DFT results

With PET-OMAD-S (machine-learned potential), we obtain for Ag2GeS3 (Cc) (-0.5% biaxial strain in the (010) plane) an energy relative to the unstrained cell of 0.318 meV/atom and a mean in-plane stress, positive in tension of -0.453 GPa. Calculations on Pb2STe (Cm) with HSE06 yield an energy of formation of -0.5 eV/atom. With HSE06, we obtain for SnHfSrBaO<sub>6</sub>(100) surface (No. 216) (outermost layer HfSnO<sub>4</sub>, subsurface BaSrO<sub>2</sub>, from the bulk band edges) a surface electron affinity of 0.6 eV. Calculations on YInSSe (R3m) with PBEsol yield a mean electron mass of 0.54 m_e. Calculations on HgSb2 (P-3m1) with r2SCAN+rVV10 yield a net moment of 0.0 μB/atom. With PBEsol+DMFT, we obtain for AlCoCaSi<sub>2</sub> (No. 119) a largest lasting moment of a d shell in the paramagnet of 0.251 μB, a largest instantaneous moment of a d shell of 1.370 μB and a mass enhancement of the quasiparticles of 1.334. Calculations on ZnCu<sub>2</sub>Ta (No. 123) with r2SCAN yield an electrons per atom (filled shells, Ta 5d) of 4.3, a band centre from the Fermi level (filled shells, Ta 5d) of -2.30 eV, an electrons per atom (filled shells, Cu 3d) of 9.7, a band centre from the Fermi level (filled shells, Cu 3d) of -3.43 eV, an electrons per atom (filled shells, Zn 3d) of 10 and a band centre from the Fermi level (filled shells, Zn 3d) of -7.59 eV. With r2SCAN, we obtain for Ni<sub>4</sub>Ir<sub>4</sub>Fe (No. 139) a net moment of 0.6 μB/atom. With r2SCAN with the coupling to phonons, we obtain for Cd<sub>3</sub>RhLa (No. 11) a Sommerfeld coefficient γ in r2SCAN, with any correction for spin-orbit coupling of 6.35 mJ/(mol K²). Calculations on β-Ga2O3 (C2/m) (at 300 K) with r2SCAN yield a lattice thermal conductivity of 17 W/(m K), an isotopically pure lattice thermal conductivity of 18 W/(m K), a lattice thermal conductivity in 100 nm grains of 9.8 W/(m K), a lattice thermal diffusivity of 6.0 mm²/s, an isochoric heat capacity of 2.89 MJ/(m³ K) and a heat capacity weighted anharmonic linewidth percent of frequency of 1.3. As measured, it has a thermal conductivity of 21 W/(m K) (β). With r2SCAN + spin-orbit coupling, we obtain for valence-band holes in TiS<sub>5</sub> (No. 63) (remark: The undoped crystal's own electrons and holes change the coefficient by 10 μV/K or more up to 10¹⁹ per cm³ at 300 K, up to 10¹⁹ at 600 K and up to 10²⁰ at 900 K, and the second set's often at heavier doping and lower temperature too. Those values, of which some even have their sign reversed, hang on the gap, and on giving electrons and holes the same relaxation time. r2SCAN usually makes a gap too narrow. HSE06 gives these bands a gap of 0.06 eV) a Seebeck coefficient at 900 K (doping 1e+18 per cm³) of -6 μV/K, a Seebeck coefficient at 900 K (doping 1e+19 per cm³) of 8 μV/K and a Seebeck coefficient at 900 K (doping 1e+20 per cm³) of 78 μV/K. With HSE06, we obtain for ZnPb<sub>5</sub>MgTe<sub>7</sub> (No. 160) (at the lattice parameters of MgCd<sub>5</sub>ZnTe<sub>7</sub>) a theoretical band gap of 0.6 eV. Calculations on hexagonal titanium diboride with r2SCAN yield a bulk modulus of 261 GPa. Measurements on it find a bulk modulus of 256 GPa (hexagonal, from single-crystal elastic constants). With HSE06, we obtain for ZrSc5Ru8In2 (P2/m) a volume of 16 Å³/atom. Calculations on Mn<sub>2</sub>YGeN (No. 63) with r2SCAN yield an elastic constant (C11) of 165 GPa, an elastic constant (C12) of 74.0 GPa, an elastic constant (C13) of 68.1 GPa, an elastic constant (C22) of 161 GPa, an elastic constant (C23) of 53.0 GPa and an elastic constant (C33) of 205 GPa. With r2SCAN+rVV10 and r2SCAN, we obtain for HfGeS<sub>4</sub> (No. 36) an electron Frohlich coupling of 0.647, an electron polaron binding of 23 meV, an electron polaron mass of 0.68 m_e, a hole Frohlich coupling of 0.660, a hole polaron binding of 23 meV and a hole polaron mass of 0.62 m_e. Calculations on AuSc<sub>3</sub>N (No. 74) with r2SCAN yield a nearest neighbours (Sc–N) of 2.22 Å and a nearest neighbours (Sc–Au) of 2.72 Å. With EV93, we obtain for a neutral Co<sub>i</sub> center in CoMg (No. 227) (supercell of 24 atoms) a density of states within about 0.4 eV of the Fermi level of 0.957 states/eV per atom, a spin polarisation near the Fermi level of -55.92 %, a net spin moment of the cell of 16.12 μB and a largest spin moment on one atom of 1.670 μB. With r2SCAN+U, we obtain for CrAlMgO<sub>4</sub> spinel (No. 74) a rms displacement at 298 K (Mg, a) of 0.065 Å, a rms displacement at 298 K (Mg, b) of 0.067 Å, a rms displacement at 298 K (Mg, c) of 0.064 Å, a rms displacement at 298 K (Al, a) of 0.057 Å, a rms displacement at 298 K (Al, b) of 0.062 Å and a rms displacement at 298 K (Al, c) of 0.058 Å. With r2SCAN+D4+SOC, we obtain for ordered Mg<sub>0.25</sub>Hg<sub>0.25</sub>Zn<sub>0.25</sub>Cd<sub>0.25</sub>Te (No. 8) ((010) biaxial strain, ε = -3%) an energy relative to the unstrained cell of 11.77 meV/atom and a mean in-plane stress, positive in tension of -1.825 GPa. With r2SCAN+U shifted to the HSE06 gap, we obtain for mawbyite (PbFe<sub>2</sub>As<sub>2</sub>O<sub>10</sub>H<sub>2</sub>) a refractive index at long wavelengths of 1.98, an electronic permittivity of 3.94, a refractive index at 589 nm of 2.05, a birefringence at long wavelengths of 0.058, a birefringence at 589 nm of 0.075 and a Abbe number of 18. Experiment gives PbFe2As2O10H2 (carminite, Cccm) a refractive index of 2.08 (at 589 nm, greatest principal value, natural mineral, Mapimi) and a size of the birefringence of 0.01 (single crystal, at 589 nm). With r2SCAN, we obtain for La3Sn (Pm-3m) a volume of 32 Å³/atom. Measurements on it find a volume of 33.65 Å³/atom (diffraction). With r2SCAN+rVV10, we obtain for SnY<sub>6</sub>Sb<sub>2</sub>Te<sub>3</sub> (No. 12) an electrons per atom (filled shells, Sb 5s) of 1.5, a band centre from the Fermi level (filled shells, Sb 5s) of -9.93 eV, an electrons per atom (filled shells, Sb 5p) of 3.9, a band centre from the Fermi level (filled shells, Sb 5p) of -3.00 eV, an electrons per atom (filled shells, Te 5s) of 1.6 and a band centre from the Fermi level (filled shells, Te 5s) of -12.61 eV. Calculations on HfAgKSeS<sub>2</sub> (No. 11) with r2SCAN yield an energy above hull of 9 meV/atom, a cohesive energy of 4.44 eV/atom, a density of 5.38 g/cm³ and a formation energy with spin-orbit coupling of -1.348 eV/atom.